Simulation summary

According to r2SCAN+rVV10 with HSE06 band edges, Ni on Sn's site in SnF4 (I4/mmm) (in the growth that favours it most) has a formation energy with Fermi level at valence band top (charge 0) of 2.48 eV, a formation energy with Fermi level at valence band top (charge -1) of 4.72 eV and a formation energy with Fermi level at valence band top (charge -2) of 9.62 eV. At the r2SCAN+rVV10 level, RbAuInCl6 (C2, no. 5) shows a distance to the next valence band of its spin of 0.86 eV. According to r2SCAN meta-GGA, SrLaSn6 (P4/mmm) has a volume of 28.0 Å³ per atom. At the r2SCAN meta-GGA level, Ca3ZnAl3Si2 (P-62m, no. 189) shows a shear modulus of 45.3 GPa, a Young's modulus of 110 GPa, a Poisson ratio of 0.21, a density of 2.92 g/cm³, a hydrostatic bulk modulus of 64.0 GPa and a universal anisotropy index of 0.31. At the r2SCAN meta-GGA level, GaAl2PSb2 (P3m1, no. 156) ((0001) in-plane biaxial strain of +1.2%) shows a lattice constant a of 4.260 Å, a lattice constant c of 10.26 Å, a density of 4.102 g/cm³, a mean distance to the nearest neighbour of 2.530 Å, a shortest distance from Al to its first shell of neighbours of 2.361 Å and a longest distance from Al to its first shell of neighbours of 2.665 Å. According to r2SCAN + SOC, C12H12AgN3O5 (P-1) has a valence spin splitting of 0.00 meV, a valence spin splitting coefficient α of 0.00 eV Å, a conduction spin splitting of 0.00 meV and a conduction spin splitting coefficient α of 0.00 eV Å. At the r2SCAN meta-GGA level, Hf4CoNi3 (Pmm2, no. 25) shows a resistivity times mean free path along worst axis of 18.4 ×10⁻¹⁶ Ω m². According to PET-OMat-S (machine-learned potential), wurtz-stannite Cu2CdSiSe4 (under +6.75% shear between [100] and [001]) has a lowest optical phonon at the zone centre (negative if imaginary) of 29.48 cm⁻¹. At the r2SCAN+rVV10 level, Rb2Cu2PaTe4 (C2/m, no. 12) shows a hole mass (along b) of 49 m_e. According to r2SCAN meta-GGA, Ba2Mg2B2TeO10 (Cmce) has a quadrupole coupling size (Mg) of 3.99 MHz, a highest NQR line (Mg) of 1.11 MHz, a field gradient Vzz (B) of 2.75 ×10²¹ V/m², a field gradient's asymmetry (B) of 0.40, a quadrupole coupling size (B) of 2.70 MHz and a highest NQR line (B) of 1.39 MHz. At the r2SCAN meta-GGA level, titanium pyroarsenate (P21/c, no. 14) shows a highest phonon frequency of 1011 cm-1, a highest longitudinal phonon frequency at gamma of 1004 cm-1, a mean phonon frequency of 424 cm-1, a Debye temperature of the mean phonon frequency of 813 K, a widest phonon gap of 185 cm-1 and a zero point energy of 78.8 meV/atom. At the r2SCAN meta-GGA level, Cu2SiS3 (Cmc21) shows an elastic constant (C11) of 142 GPa, an elastic constant (C12) of 64.7 GPa, an elastic constant (C13) of 50.0 GPa, an elastic constant (C22) of 142 GPa, an elastic constant (C23) of 51.4 GPa and an elastic constant (C33) of 179 GPa. According to r2SCAN meta-GGA, KZn2Po2 (P1, no. 1) has a volume of 32.1 Å³ per atom. At the PET-MAD-S 1.6 (machine-learned potential) level, lithia (P42/mnm, no. 136) (remark: without LO-TO splitting) shows a top optical phonon of 735 cm⁻¹. In the lab, Li2O (antifluorite, Fm-3m) shows a highest zone-centre phonon of 520 cm⁻¹ (powder, Raman spectroscopy). At the r2SCAN + SOC level, electrons in TlBiS2 (R-3m) (remark: The undoped crystal's own electrons and holes change the coefficient by 10 μV/K or more up to 10¹⁹ per cm³ at 600 K and up to 10¹⁹ at 900 K, and the second set's often at heavier doping and lower temperature too. Those values hang on the gap, and on giving electrons and holes the same relaxation time. r2SCAN usually makes a gap too narrow. HSE06 gives these bands a gap of 0.27 eV) shows a Seebeck coefficient at 900 K (doping 1e+18 per cm³) of -61 μV/K, a Seebeck coefficient at 900 K (doping 1e+19 per cm³) of -191 μV/K and a Seebeck coefficient at 900 K (doping 1e+20 per cm³) of -174 μV/K. At the r2SCAN meta-GGA level, YRh2Ga3 (Cmcm, no. 63) shows a width of hyperbolic range of 0.00 eV and a mean interband ε2 from 800 to 2500 nm of 34. At the r2SCAN meta-GGA level, a neutral vacancy on the Mg sublattice in β-magnesium molybdate (C2/m, no. 12) (4g position, fractional coordinates 0, 0.18, 0, Mg-rich chemical potential) shows a defect formation energy of 9.25 eV. At the r2SCAN meta-GGA level, La3Au2Ga4 (C2/m, no. 12) shows a volume of 23.5 Å³ per atom. According to r2SCAN-L, B2 cobalt aluminide has a lattice constant a of 2.829 Å. As measured, CoAl (Pm-3m) has a = 2.854 Å (β). According to r2SCAN meta-GGA, ScHf2As3 (C2/m) has an energy of formation of -1.27 eV per atom. At the r2SCAN meta-GGA level, Sr4Sn4O11 (P1, no. 1) (remark: signs depend on the cell's orientation) shows a piezoelectric strain coefficient (d11) of -8.0 pC/N, a piezoelectric strain coefficient (d12) of 0.7 pC/N, a piezoelectric strain coefficient (d13) of -5.1 pC/N, a piezoelectric strain coefficient (d14) of -4.4 pC/N, a piezoelectric strain coefficient (d15) of 4.5 pC/N and a piezoelectric strain coefficient (d16) of 20.1 pC/N. According to r2SCAN+U, NaCu2AmF8 (I422) has a site moments (Cu) of -0.78 μB, a site moments (Am) of 5.44 μB and a site moments (F) of -0.05 μB. According to r2SCAN+rVV10, cesium tetrachloromercurate (Pnma, no. 62) has an energy above hull of 17 meV/atom, a cohesive energy of 2.81 eV/atom, a density of 4.19 g/cm³ and a formation energy with spin-orbit coupling of -1.729 eV/atom. According to r2SCAN meta-GGA, BaAg3In2 (P6/mmm, no. 191) has a resistivity times mean free path along worst axis of 17.7 ×10⁻¹⁶ Ω m².